orthorhombic ordered SrRu₂GeAs₀.₅P₀.₅ (space group Amm2), (100)-plane biaxial strain: +2%, cell clamped out of plane | r²SCAN | lowest optical phonon at the zone centre (negative if imaginary) 99.15 cm⁻¹
monoclinic Sr₂SnBiP (space group P2₁/m) | r²SCAN shifted to the HSE06 gap with spin–orbit coupling | calculated onset above band gap 0.40 eV | onset of direct absorption at 10 per μm 1.54 eV | direct absorption at 589 nm 33 per μm | efficiency of an ideal solar cell 0.5 μm thick by direct absorption 8.4 %
tetragonal EuZn₂Ge₂ (space group I4/mmm) | r²SCAN | nearest neighbours (Ge–Ge) 2.51 Å | nearest neighbours (Zn–Ge) 2.56 Å | nearest neighbours (Eu–Ge) 3.29 Å
NaAg2GaF6 (space group P21/c) | HSE | calculated band gap 4.11 eV
triclinic Cu₂ZnSnSe₃S (space group P1), Cu-site vacancy, 1a site (0.3, 0.76, 0.53), most favorable growth conditions for the defect | r²SCAN with HSE06 band edges | formation energy with Fermi level at valence band top (charge 0) 0.82 eV | formation energy with Fermi level at valence band top (charge -1) 0.85 eV
tetragonal Sc₃Mg₂Al (space group P4/mmm) | r²SCAN | states at the Fermi level per eV per atom of its element (Sc 3d) 0.87 | states at the Fermi level per eV per atom of its element (Al 3p) 0.21
trigonal LaAl₃Br₁₂ (space group P3₁21) | r²SCAN+rVV10 | elastic constant (C11) 14.6 GPa | elastic constant (C12) 5.9 GPa | elastic constant (C13) 6.4 GPa | elastic constant (C33) 20.3 GPa | elastic constant (C44) 4.8 GPa | elastic constant (C14) 1.0 GPa
triclinic Cu₃Mo₂O₈(OH)₂ (space group P1̄) | r²SCAN | shear modulus 26.1 GPa | Young's modulus 64.3 GPa | Poisson ratio 0.23 | density 4.36 g/cm³ | hydrostatic bulk modulus 36.4 GPa | universal anisotropy index 0.84 [experiment: Cu3Mo2O8(OH)2 (lindgrenite, P21/c): density 4.26 g/cm³]
orthorhombic LaPdAl₄ (space group Cmcm) | r²SCAN | electrons per atom (filled shells, Al 3p) 2.1 | band centre from the Fermi level (filled shells, Al 3p) -3.21 eV
orthorhombic Y₂PdPtGa₄ (space group Amm2) | r²SCAN | states at the Fermi level 0.36 per eV per atom
tetragonal Cs₂CaEuSb₂ (space group P4̄m2) | r²SCAN+rVV10 shifted to the HSE06 gap | refractive index at 589 nm (across c) 2.70 | refractive index at 589 nm (along c) 2.75
MnCo3Ga2 (space group P-3m1) | r²SCAN | nearest neighbours (Co–Ga) 2.40 Å | nearest neighbours (Mn–Co) 2.45 Å
tetragonal CsKTe (space group P4/nmm) | r²SCAN+rVV10 | nearest neighbours (K–Te) 3.46 Å | nearest neighbours (Cs–Te) 3.78 Å
Ca2Pd2Cu (space group Immm), (100) surface, 4.2 Å film | GGA-PBEsol | work function 3.37 eV
monoclinic ordered Cd₀.₂₅Zn₀.₇₅Se₀.₇₅Te₀.₂₅ (space group Cm), +3% strain applied along the [001] axis | HSE (remark: without LO-TO splitting) | top optical phonon 197 cm⁻¹
weberite-type Ca₂Sb₂O₇ | r²SCAN | electron Frohlich coupling 2.00 | electron polaron binding 119 meV | electron polaron mass 0.51 m_e | hole Frohlich coupling 4.97 | hole polaron binding 315 meV | mean longitudinal polar phonon 58 meV
trigonal Ta₂CSe₂ (space group P3̄m1) | r²SCAN+rVV10 | mean interband ε2 from 800 to 2500 nm 25
NaV3O6 (space group P63/m) | r²SCAN, quasi-harmonic to first order | mean linear thermal expansion at 300 K by r2SCAN 10.0 10⁻⁶/K | mean linear thermal expansion from 300 to 1000 K by r2SCAN 11.7 10⁻⁶/K | mean Grüneisen parameter at 300 K by r2SCAN 1.64 | thermal pressure coefficient at 300 K by r2SCAN 5.01 MPa/K
MnAu3(IO3)6 (space group P-1) | r²SCAN | shear modulus 16 GPa | Young's modulus 40 GPa
rhombohedral ordered SnSi₁.₅Ge₀.₅C₂ (space group R3m), pressure: 4.5 GPa | r²SCAN | lowest optical phonon at the zone centre (negative if imaginary) 67.97 cm⁻¹
orthorhombic Ca₆IrAg₅ (space group Cmmm) | r²SCAN | plasma frequency 4.51 eV | rms Fermi velocity 5.29 ×10⁵ m/s | resistivity times mean free path 14.6 ×10⁻¹⁶ Ω m² | lowest plasma frequency 4.45 eV | highest plasma frequency 4.56 eV | resistivity times mean free path along best axis 13.7 ×10⁻¹⁶ Ω m²
AgAlTe₂(110) on AgGaTe₂(110), coincidence cell 4 | r²SCAN+rVV10 with dielectric-dependent hybrid r²SCAN band edges (remark: this method missed its lab check) | valence offset (film less substrate) -0.52 eV | conduction offset (film less substrate) 0.61 eV
cubic Co₄N (space group Pm3̄m) | r²SCAN | lattice constant a 3.705 Å | density 8.152 g/cm³ | mean distance to the nearest neighbour 2.006 Å | mean distance from Co to its 2 nearest neighbours 2.044 Å [experiment: a = 3.738 Å]
tetragonal Cs₂NbI₅Br (space group I4mm) | r²SCAN+rVV10 | quadrupole coupling size (Nb) 71.1 MHz | highest NQR line (Nb) 11.8 MHz | field gradient Vzz (Br) 12.9 ×10²¹ V/m² | field gradient's asymmetry (Br) 0.00 | quadrupole coupling size (Br) 96.0 MHz | highest NQR line (Br) 48.0 MHz
orthorhombic Ba₄PdTaO₈ (space group Cmmm) | r²SCAN | electron mass (along a) 0.54 m_e | electron mass (along c) 0.54 m_e
orthorhombic BaSc₂Se₄ (space group Cmcm) | r²SCAN+rVV10 | field gradient Vzz (Ba) 5.75 ×10²¹ V/m² | field gradient's asymmetry (Ba) 0.66 | quadrupole coupling size (Ba) 32.8 MHz | highest NQR line (Ba) 17.6 MHz | field gradient Vzz (Sc) -2.89 ×10²¹ V/m² | field gradient's asymmetry (Sc) 0.33
Lu4InGaN2 (space group P-6m2), on the lattice of Y4InGaN2 | HSE | bulk modulus 73 GPa
monoclinic ordered AgGaS₀.₅Se₁.₅ (space group C2) | r²SCAN+rVV10 | energy of formation -0.56 eV per atom
rhombohedral Rb₂KAu₃Bi₂ (space group R3̄m), [0001], [112̄0] shear strain component = +1.5% | WC (remark: doubtful) | hole mass (harmonic mean over directions) 0.398 m_e
monoclinic Hg₂TeO₄ (space group C2/c) | r²SCAN+rVV10 | calculated band gap 2.05 eV
YIn(AsO4)2 (space group I-4m2) | r²SCAN (remark: signs depend on the cell's orientation) | second-harmonic coefficient (d31) -0.23 pm/V
BaZrO₃(110) on BaSiO₃(001) | r²SCAN+rVV10 with HSE06 band edges | valence offset (film less substrate) 0.71 eV | conduction offset (film less substrate) -1.07 eV